Laboratory data

compound, source, unit cell volume [Å³]
"W (β-W, Pm-3n, 8 atoms per cell)", measured, 125
"BaUO3 (cubic perovskite, Pm-3m, 5 atoms per cell)", measured, 85.18
"SrPrCuSe3 (Pnma, Z = 4)", measured, 616.8
"AuGa2 (fluorite type, Fm-3m, 12 atoms per cell)", measured, 224.2
"CuZn (CsCl type (B2), Pm-3m, 2 atoms per cell)", measured, 25.7
"Sm2Fe15Si2 (alloy, R-3m, hexagonal axes, Z = 3, powder XRD)", measured, 781.3
"SiO2 (C2/m, 72 atoms per cell, 240 K, diffraction)", measured, 1407
"PrMg2Cu9 (hexagonal, ordered CeNi3-derived, P63/mmc, 24 atoms per cell, 300 K, powder x-ray diffraction)", measured, 357.7
"CeSi2Ni2 (I4/mmm, Z = 2, diffraction)", measured, 156
"SrCoO3 (cubic perovskite, Pm-3m, Z = 1)", measured, 56.45
"MnCrO4 (Cmcm, Z = 4, 298 K, diffraction)", measured, 308.2
"Cs3Sb2N3O9F6 (C2/c, Z = 4, diffraction)", measured, 1671
"BaBiO3 (P21/c, Z = 4, diffraction)", measured, 327.2
"Hg(AsO3)2 (P-31m, 9 atoms per cell, 293 K, diffraction)", measured, 101.6
"Ba2B5ClO9 (Pnn2, 68 atoms per cell, 293 K, diffraction)", measured, 900.6
"FeBr2 (P-3m1, 3 atoms per cell, 293 K, diffraction)", measured, 76.9
"Ca2Si3PbO9 (P-1, Z = 2, diffraction)", measured, 397.3
"Cu2GeO4 (I41/amd, Z = 4, 50 K, neutron powder diffraction)", measured, 293
"YCrO4 (I41/amd, 24 atoms per cell, diffraction)", measured, 316.2
"C10H16N2O8Pd (P1, Z = 1, 200 K, diffraction)", measured, 319.9
"Nd2W2O9 (P21/c, Z = 4, 290 K, diffraction)", measured, 663.7
"CePt3B (tetragonal CePt3B type, P4mm, 5 atoms per cell)", measured, 81.32
"Ni3S2 (heazlewoodite, R32, hexagonal axes, Z = 3)", measured, 202.7
"Mg2SiNi3 (R-3m, hexagonal axes, Z = 3)", measured, 240.5